quadruple perovskite PrCu3Mn4O12 (Im-3) by r2SCAN+U => asymmetry parameter η of the Mn EFG tensor 0.00, magnitude of e²qQ/h at the Mn site 6.95 MHz, highest-frequency Mn NQR line 2.09 MHz, electric field gradient (EFG) V_zz at oxygen nuclei -8.48 ×10²¹ V/m², asymmetry parameter η of the O EFG tensor 0.87, magnitude of e²qQ/h at the O site 5.25 MHz
Sc6RhAg (I4/mmm) by r2SCAN => average Rh Bader charge -2.44 e, average Ag Bader charge -1.78 e
KTbS2 (R-3m), electrons by r2SCAN with spin–orbit coupling => thermopower at 900 K for a doping level of 1e+18 cm⁻³ -682 μV K⁻¹, thermopower at 900 K for a doping level of 1e+19 cm⁻³ -484 μV K⁻¹, thermopower at 900 K for a doping level of 1e+20 cm⁻³ -289 μV K⁻¹, thermopower at 900 K for a doping level of 1e+21 cm⁻³ -119 μV K⁻¹
triclinic CaGe2O5 (010)/rhombohedral CaPtF6 (12-32) heterointerface by r2SCAN+rVV10 with HSE06 band edges => valence band offset (CaGe2O5 relative to CaPtF6) 0.71 eV, conduction band offset (CaGe2O5 relative to CaPtF6) 0.74 eV
tetragonal WSi2 (101)/rhombohedral Bi2Se3 (0001) interface by r2SCAN+rVV10 => shortest distance across the interface 2.27 Å, interface dipole 0.19 eV
Zr3SnC2 MAX phase, Sn-119 Mossbauer data by r2SCAN => Sn IS vs. CaSnO3 or SnO2 2.08 mm/s, ΔE_Q(Sn) 2.60 mm/s, electric field gradient (EFG) V_zz at tin nuclei -31.3 ×10²¹ V/m², asymmetry parameter η of the Sn EFG tensor 0.00
Mg2Zn15Ga2 (R-3m) by r2SCAN => L* (CIELAB colour) 92, a* (CIELAB colour) -1, b* (CIELAB color) -1, CIELAB chroma C* 1
AuGa2Te4 (P-42m) by r2SCAN+rVV10 => ρλ product along the least favorable axis 64.7 ×10⁻¹⁶ Ω m²
CaMg3GeN4 (Cm), C_N, crystallographic site 2a located at 0.14, 0, 0.54 by r2SCAN with HSE06 band edges => emission FWHM at 300 K for electron capture in charge state 0 0.52 eV
BaBi2As2 (R-3m) by r2SCAN+rVV10 => orbital-resolved DOS at E_F for Ba 5d (eV⁻¹ per Ba atom) 0.12, orbital-resolved DOS at E_F for Bi 6s (eV⁻¹ per Bi atom) 0.022, orbital-resolved DOS at E_F for Bi 6p (eV⁻¹ per Bi atom) 0.34, orbital-resolved DOS at E_F for As 4s (eV⁻¹ per As atom) 0.048, orbital-resolved DOS at E_F for As 4p (eV⁻¹ per As atom) 0.24
Sr5CaBi4 (C2/m) by r2SCAN+rVV10 => fraction of incident sunlight absorbed by an opaque specimen 66 %, visible light transmittance of a 10 nm film 38 %, spectral width of the hyperbolic regime 0.00 eV, average interband dielectric loss factor ε″ over the 800–2500 nm band 1.8
TiIrPtNi (Pmmm) by HSE06 => transverse wave speed c_T in a polycrystalline solid 2.997 km s⁻¹, Debye characteristic temperature from elastic data 417.7 K
TbPdGe2 (Immm) by r2SCAN => electric field gradient (EFG) V_zz at palladium nuclei 3.76 ×10²¹ V/m², asymmetry parameter η of the Pd EFG tensor 0.70, magnitude of e²qQ/h at the Pd site 60.1 MHz, highest-frequency Pd NQR line 16.7 MHz
VTeSe (C2/m) by r2SCAN+rVV10 => B_0 34 GPa
In0.75Ga0.25As0.8125Sb0.1875/In0.125Al0.875As0.25Sb0.75 heterostructure, (001) orientation, at the in-plane lattice constant of InAs by HSE06 with spin–orbit coupling => conduction band offset (In0.125Al0.875As0.25Sb0.75 relative to In0.75Ga0.25As0.8125Sb0.1875) 1.21 eV, valence band offset (In0.75Ga0.25As0.8125Sb0.1875 relative to In0.125Al0.875As0.25Sb0.75) 0.0653 eV, calculated band gap E_g of In0.75Ga0.25As0.8125Sb0.1875 0.164 eV, calculated band gap E_g of In0.125Al0.875As0.25Sb0.75 1.44 eV
La5Pt (Cm) by r2SCAN => total spin magnetic moment with spin-orbit coupling 0.16 μB per formula unit
Gd6MoO12 (R-3) by r2SCAN => magnitude of e²qQ/h at the Mo site 3.24 MHz, highest-frequency Mo NQR line 0.972 MHz
GdIn2O4 (R3m) by r2SCAN => maximum local magnetic moment 6.85 μ_B, μ_0M_s 0.00 T, E(lowest non-FM order) − E(FM) -3 meV per magnetic atom
BaAuIn2Si (I4mm) by r2SCAN => orbital-resolved DOS at E_F for Ba 5d (eV⁻¹ per Ba atom) 0.34, orbital-resolved DOS at E_F for Au 5d (eV⁻¹ per Au atom) 0.064, orbital-resolved DOS at E_F for In 5s (eV⁻¹ per In atom) 0.079, orbital-resolved DOS at E_F for In 5p (eV⁻¹ per In atom) 0.28, orbital-resolved DOS at E_F for Si 3p (eV⁻¹ per Si atom) 0.27
NiSnTe2 (R-3m) by HSE06 => calculated bandgap energy 0.0 eV
Hf (0001)/rock salt-type KCl (001) stack by r2SCAN+rVV10 with HSE06 band edges => n-type Schottky barrier height 1.94 eV
Au (111)/FeB-type TiB (101) stack by r2SCAN+rVV10 => interfacial separation 1.87 Å
Ba3Ir4Ge16 (I4/mmm) by r2SCAN => real dielectric function ε_1(633 nm) 3.5, optical dielectric constant (imaginary part, 633 nm) 18
KSrCu2Cl6 (P-1) by HSE06 => calculated bandgap energy 0.0 eV
SrLi2SiTe4 (I-42m), +0.8% biaxial strain in the (001) plane by PBEsol => E_strain 0.614 meV/atom, direction-averaged in-plane stress σ_ip (positive for tension) 0.421 GPa
Ag3In2(PO4)3 (C2/c) by r2SCAN => 1D u_rms(Ag) at 298 K 0.156 Å, 1D u_rms(In) at 298 K 0.077 Å, 1D u_rms(P) at 298 K 0.078 Å, 1D u_rms(O) at 298 K 0.106 Å
Ba4Ir3TaO12 (R-3m) by r2SCAN => B/G 2.63, longitudinal wave velocity 4.96 km s⁻¹, S-wave velocity V_S 2.49 km s⁻¹, average sound velocity 2.79 km s⁻¹, Debye temperature (Θ_D) 346 K, κ_ph,min 0.96 W m-1 K-1
CrPt5 (P-62m) by r2SCAN => calculated bandgap energy 0.0 eV
Ta2Co5ZnB2 (P4/mbm) by r2SCAN => heat of formation -0.3 eV atom⁻¹
Li3BP2O8 (P-1) by r2SCAN => shortest B–O bond length 1.45 Å, shortest P–O bond length 1.50 Å, shortest Li–O bond length 1.87 Å
SrPdAg4 (P-6m2) by HSE06 (remark: without LO-TO splitting) => highest Γ-point phonon frequency 194 cm⁻¹
Ga3Al2N5 (I-4m2) by r2SCANh => calculated bandgap energy 3.7 eV [measured: Al0.4Ga0.6N (alloy, wurtzite, P63mc): band gap 4.22 eV (film, 295 K, optical transmission)]